Calculations on vacancy-ordered double perovskite rubidium hexachlorostannate with HSE06 yield a calculated smallest direct gap of 3.89 eV. As measured, it has an optical gap of 4.42 eV (powder, diffuse reflectance).